DFT results

Crystal & Symmetry & Case & Functional & Remark & Result & experiment \\
\hline
Au1 Cs1 O8 Se2 & C2/m & - & r²SCAN & - & average electron effective mass 2.00 m_e & - \\
WAlB MAB phase & - & - & r²SCAN & - & vibrational contribution to the free energy at 50 K 66 meV per atom; vibrational contribution to the free energy at 100 K 65 meV per atom; vibrational contribution to the free energy at 200 K 57 meV per atom; vibrational contribution to the free energy at 298 K 41 meV per atom; vibrational contribution to the free energy at 600 K -43 meV per atom; vibrational contribution to the free energy at 1000 K -210 meV per atom & - \\
Ca2 O4 Si1 & P2$_{1}$/m & - & r²SCAN & - & bandgap pressure coefficient α$_{P}$ 31.5 meV/GPa; computed hydrostatic deformation potential of the gap (dE_g/dlnV) -3.22 eV; computed V(∂E$_{g}$^dir/∂V) -3.22 eV; B 102 GPa & Ca2 O4 Si1 (P21/c): bulk modulus = 103 GPa (powder) \\
Ba8 Bi4 O17 & Cm & - & r²SCAN & signs depend on the cell's orientation & second-order NLO tensor element d$_{13}$ 31.2 pm/V; second-order NLO tensor element d$_{33}$ 23.2 pm/V; second-order NLO tensor element d$_{11}$ 20.2 pm/V; second-order NLO tensor element d$_{31}$ -18.7 pm/V; second-order NLO tensor element d$_{12}$ -7.98 pm/V; second-order NLO tensor element d$_{32}$ 5.20 pm/V & - \\
Cu1 Lu1 O2(11$\bar{2}$0) slab & R$\bar{3}$m & 6.8-Å-thick slab & PBEsol & - & computed band gap 1.91 eV & - \\
Hf2 Sb3 Sc3(0001) slab & P6$_{3}$/mcm & - & r2SCAN+rVV10 & - & surface formation energy 1.51 J/m2 & - \\
Hf5 Mn1 Sb2 & I4/mcm & - & r²SCAN & - & magnetization 0.13 T; DOS spin polarization at E$_{F}$ 29 % & - \\
K3 Np2 Pu1 Se6 & C2/m & - & r2SCAN+rVV10 & - & computed E$_{g}$^dir 0.64 eV; computed band gap in the presence of spin-orbit coupling 0.50 eV & - \\
27R-SiC & - & 600 K & r²SCAN & - & cutoff frequency for 50% of the phonon heat transport in 100 nm grains 293 1/cm; cutoff frequency for 90% of the phonon heat transport in 100 nm grains 472 1/cm & - \\
Mn1 Te8 Zr4 & C2/m & - & r2SCAN+rVV10 & metallic, and in good metals electrons carry most of the heat & Pugh's ratio B/G 1.41; speed of longitudinal sound waves 3.57 km s⁻¹; transverse acoustic velocity 2.15 km s⁻¹; average elastic wave velocity v$_{m}$ 2.38 km s⁻¹; T$_{D}$ 232 K; lower limit of lattice thermal conductivity 0.47 W/(m K) & - \\
Y2MoRu3 & R-3m & - & r²SCAN & - & computed band gap 0.00 eV & - \\
Ce1 Fr1 Te2 & R$\bar{3}$m & - & r2SCAN+rVV10 & - & average volume per atom 43.1 Å^3/atom & - \\
As8 Ga7 In1 & F$\bar{4}$3m & - & r²SCAN & - & average volume per atom 23.4 Å^3/atom & - \\
MAX-phase Ta$_{2}$GaC & - & biaxially strained by +1.2% in the (0001) plane & HSE06 & - & lowest zone-centre optic mode frequency (negative when imaginary) 64.41 1/cm & - \\
NaC$_{3}$H$_{2}$O$_{3}$N$_{3}$·H$_{2}$O & P$\bar{1}$ & - & r2SCAN+rVV10 & - & vibrational contribution to the free energy at 50 K 175 meV per atom; vibrational contribution to the free energy at 100 K 174 meV per atom; vibrational contribution to the free energy at 200 K 168 meV per atom; vibrational contribution to the free energy at 298 K 157 meV per atom; vibrational contribution to the free energy at 600 K 102 meV per atom; vibrational contribution to the free energy at 1000 K -13 meV per atom & - \\
Co3 La1 Pd2 & Cmmm & - & HSE06 & doubtful: the cells may be in different spin or electronic states, so their differences needn't come from the stated change & average volume per atom 17.3 Å^3/atom & - \\
Dy4 S4 Te3 & C2/m & - & r2SCAN+rVV10 shifted to the HSE06 gap & 4f levels left out & computed energy difference ΔE (absorption onset minus band gap) 0.03 eV; optical absorption edge at 10 μm⁻¹ (direct transitions only) 2.26 eV; α$_{dir}$(589 nm) 1.6 per μm; ideal PCE at 0.5 μm absorber thickness (direct transitions only) 20.2 % & - \\
ZrNiGe4 & P4/mmm & +2% biaxial strain in the (001) plane & LDA & - & computed band gap 0.00 eV & - \\
Ag1 Gd1 Te2 & P$\bar{4}$2$_{1}$m & - & r2SCAN+rVV10 & - & energy above the convex hull 1 meV per atom; cohesive energy E$_{c}$ 4.18 eV/atom; crystal density 7.25 g/cm^3; heat of formation with spin-orbit effects included -1.052 eV/atom & Ag1 Gd1 Te2 (tetragonal, Ag1 Gd1 Te2 type): density = 7.02 g/cm³ (X-ray) \\
Na2TlPuCl8 & P2/m & - & r2SCAN+U & - & magnetic moment per atom 0.00 μ_B/atom & - \\
Au1 Nb3 Ta6 & P2$_{1}$/m & - & r²SCAN & - & partial DOS of Ta 5d states at E$_{F}$ per eV and Ta atom 0.77; partial DOS of Nb 4d states at E$_{F}$ per eV and Nb atom 0.83; partial DOS of Au 5d states at E$_{F}$ per eV and Au atom 0.13 & - \\
Hg1 Mg1 Te2 & P$\bar{4}$m2 & - & r²SCAN & - & lattice contribution to the thermal conductivity normal to the c axis at 300 K 1.723 W/(m K); lattice thermal conductivity in the c direction at 300 K 1.289 W/(m K) & - \\
Ba1 O5 Zr2 & C2/m & positive charge carriers (holes) & HSE06+SOC & - & S at carrier concentration 1e+18 cm⁻³ and T = 600 K 710 uV/K; S at carrier concentration 1e+19 cm⁻³ and T = 600 K 511 uV/K; S at carrier concentration 1e+20 cm⁻³ and T = 600 K 313 uV/K; S at carrier concentration 1e+21 cm⁻³ and T = 600 K 118 uV/K & - \\
Mo3 O8 Zn2 & P6$_{3}$mc & - & vdW-DF-cx & - & average volume per atom 11.0 Å^3/atom & volume = 11.00 Å³/atom (18 K, diffraction) \\
Cs$_{2}$Co(SO$_{4}$)$_{2}$·6H$_{2}$O Tutton's salt & - & - & r2SCAN+U & - & magnitude of the Co quadrupole coupling constant 106 MHz; highest NQR transition frequency for Co 22.5 MHz; V$_{zz}$ at the S nucleus -0.60 ×10²¹ V/m²; EFG asymmetry parameter η at the S site 0.89; magnitude of the S quadrupole coupling constant 1.01 MHz; highest NQR transition frequency for S 0.568 MHz & - \\
Cr1 Ga1 Zn2 & P4/mmm & - & r²SCAN & - & magnetic moment per atom 0.00 μ_B/atom & - \\
Al2 Se1 Si1 & I$\bar{4}$2d & positive charge carriers (holes) & r2SCAN+SOC & - & S at carrier concentration 1e+18 cm⁻³ and T = 600 K 716 uV/K; S at carrier concentration 1e+19 cm⁻³ and T = 600 K 518 uV/K; S at carrier concentration 1e+20 cm⁻³ and T = 600 K 322 uV/K; S at carrier concentration 1e+21 cm⁻³ and T = 600 K 143 uV/K & - \\
In7 Sr11(1 0 0) slab & Fm$\bar{3}$m & top layer In, then 4 In & r²SCAN & - & mean in-plane tensile surface stress 0.1 N/m & - \\
Mn1 Na3 S8 Y3 & R$\bar{3}$m & - & r²SCAN & - & average volume per atom 23.1 Å^3/atom & - \\
antifluorite Na$_{2}$Se & - & H interstitial (H$_{\mathrm{i}}$), defect formation energy minimized over growth conditions & r2SCAN+rVV10 with HSE06 band edges & - & E$_{form}$ (E$_{F}$ at midgap) 1.69 eV & - \\
F6 Na2 Pu1 Rb1 & R3 & - & r2SCAN shifted to the HSE06 gap & - & optical absorption edge at 1 μm⁻¹ (direct transitions only) 4.33 eV; computed energy difference ΔE (absorption onset minus band gap) 0.57 eV; optical absorption edge at 10 μm⁻¹ (direct transitions only) 6.77 eV; α$_{dir}$(589 nm) 0.00 per μm; ideal PCE at 0.5 μm absorber thickness (direct transitions only) 0.1 % & - \\
Co3 Mo1 Ti4 & P4/mmm & - & r²SCAN & - & minimum Ti–Co interatomic distance 2.59 angstrom; minimum Ti–Mo interatomic distance 2.67 angstrom & - \\